First-principles data

Within PBE0, MnPSe3 (manganese selenophosphate) (R-3) is found to have a formation energy per atom of -0.58 eV/atom.
The point defect Si_V in YVO4 (yttrium vanadate) (Cmcm) was studied in r2SCAN with HSE06 band edges (remark: further charges may be stable), where its PL FWHM (300 K, electron capture, initial charge 0) equals 0.59 eV.
RaGaBO3F2 (P6_3/m) was studied in r2SCAN, where its me* (∥ ab) equals 0.44 mₑ and its conduction-band effective mass along c equals 0.45 mₑ.
In experiments on Ba2Cu3O4Cl2 (I4/mmm), the ordered moment is 0.61 μB (for Cu, the larger of two copper sites' nearly equal moments, at 5 K, by neutron diffraction, on a powder). Within HSE06, Ba2Cu3O4Cl2 (I4/mmm) is found to have a Cu spin magnetic moment ms of 0.72 μB.